[DFT-r2SCAN] Li₂MgPt [F4̄3m]: formation energy = -0.54 eV per atom
[DFT-r2SCAN] matlockite-type BaFCl: calculated band gap = 5.91 eV
[DFT-r2SCAN] hexagonal Laves phase MoBe₂: density = 6.09 g/cm³, cohesive energy = 4.74 eV/atom, states at Fermi level = 0.32 per eV per atom [observed: density = 6.058 g/cm³ (X-ray density)]
[DFT-PBEsol] YAl₂N₃ [Cmc2₁]: volume = 12.4 Å³ per atom
[rVV10] rhombohedral BN, freestanding sheet, 1 monolayer: cleavage energy = 0.40 J/m²
[DFT-PBEsol] InAl₂P₂As [I4̄m2], +3% equibiaxial strain in (001): strain normal to the (001) plane = -3.317 %
[PET-OMat-S (machine-learned potential)] PtCuAl [F4̄3m]: lowest optical phonon at the zone centre (negative if imaginary) = 157.3 cm⁻¹
[r2SCAN+U] KCoO₂ [Ima2]: density = 3.49 g/cm³, energy above competing phases = 50 meV/atom [observed: KCoO2 (tetragonal, P4/nmm): density = 3.65 g/cm³ (powder, directly measured, not X-ray density)]
[DFT-PBE] ScZrCu₄Sn₂ [P6̄m2]: density = 7.56 g/cm³, energy above competing phases = 18 meV/atom, cohesive energy = 4.18 eV/atom, states at Fermi level = 0.26 per eV per atom
[DFT-PBE] YAl2 [Fd-3m]: density of states within about 0.2 eV of the Fermi level = 0.587 states/eV per atom
[PBE+D3(BJ)] HfTaPtSe6 [Cm], sheet, 1 layer: cleavage energy = 0.49 J/m²
[DFT-r2SCAN] α-W2C [P-3m1]: formation energy = 0.07 eV per atom [observed: formation enthalpy = -26.4 kJ/mol (298 K)]
[DFT-PBEsol] CsCl-type NiBe, wavelength: 555, thickness: 10: yellowness b* = 4, chroma C* = 4, share of sunlight that a flat surface absorbs = 34 %, transmittance of daylight through a film 10 nm thick = 28 %, width of the hyperbolic range of photon energy = 0.00 eV, contrast of the reflectance between polarisations at 555 nm = 0 points
[DFT-r2SCAN] YCoSn [F4̄3m]: density = 6.43 g/cm³, energy above competing phases = 184 meV/atom, cohesive energy = 4.42 eV/atom, states at Fermi level = 0.30 per eV per atom
[DFT-r2SCAN] RbC2O4F [P4/mbm]: density = 2.29 g/cm³, energy above competing phases = 41 meV/atom, cohesive energy = 5.23 eV/atom
[PET-MAD, anharmonic (SCPH), on a structure that the potential relaxed and DFT didn't] suredaite (PbSnS₃), temperature: 300: lowest static frequency in the superlattice at 300 K by SCPH in a learned potential = 18 cm⁻¹, static frequency of the softest mode that doubles the cell at 300 K by SCPH in a learned potential = 18 cm⁻¹, anharmonicity σ, with zero-point motion, at 300 K by SCPH in a learned potential = 0.25, vibrational free energy at 300 K by SCPH in a learned potential = -27.2 meV per atom, temperature from which it is stable by SCPH in a learned potential = 0.0 K
[DFT-r2SCAN] YBe4Al4P8 [P-3m1]: formation energy = -0.65 eV per atom
[PBE+SOC] rhombohedral Sb, under 2 GPa: volume = 30.5 Å³ per atom [observed: Sb (R-3m) at ambient pressure: volume = 29.96 Å³/atom (4 K, diffraction)]
[optB86b-vdW] In₃Ga₂Cl₇ [R3]: density = 3.32 g/cm³, energy above competing phases = 30 meV/atom
[DFT-r2SCAN] B2 TaMo: formation energy = -0.20 eV per atom
[DD-RSH-CAM with spin-orbit coupling] NaCl-type NaI: calculated band gap = 5.80 eV [observed: band gap = 5.8 eV]
[DFT-PBEsol] ordered Zr₀.₂₅Ti₀.₇₅N [Cmmm]: volume = 10.0 Å³ per atom
[r2SCAN+rVV10] LaPdSnH2 [P63/mmc]: net magnetic moment = 0.00 μB per atom
[DFT-PBE] rock-salt SrSe, uniaxial [001] strain of -0.75%: volume = 31.3 Å³ per atom [observed: unstrained SrSe (Fm-3m): volume = 30.23 Å³/atom (diffraction)]
[DFT-HSE06] Cs₃HF₂ [I4/mmm]: calculated least direct gap = 4.01 eV
[r2SCAN+rVV10] Na₂TlTaSe₄ [I4̄2m]: density = 5.72 g/cm³, cohesive energy = 3.96 eV/atom
[DFT (LDA)] rock-salt ScS [Fm3̄m], under 8 GPa: volume = 15.6 Å³ per atom [observed: ScS (Fm-3m) at ambient pressure: volume = 17.23 Å³/atom (diffraction)]
[full matrix elements in PBEsol, on HSE06's bands] antifluorite K₂S, carriers: holes: hole mobility from full matrix elements = 0 cm²/(V s)
[PBE+D3(BJ)] ordered Zn₀.₅Hg₀.₅Se [P3m1]: formation energy = -0.38 eV per atom
[r2SCAN+rVV10] Tl₂O [R3̄m]: density = 10.40 g/cm³, energy above competing phases = -86 meV/atom, cohesive energy = 3.20 eV/atom [observed: density = 10.36 g/cm³ (rhombohedral), cohesive energy = 2.69 eV per atom (heats of formation)]
[DFT-r2SCAN] TaCo₂B₂ [P3₁]: net magnetic moment = 0.00 μB per atom
[WC] Ti₂MoCN₂ [P3m1]: density of states within about 0.2 eV of the Fermi level = 0.461 states/eV per atom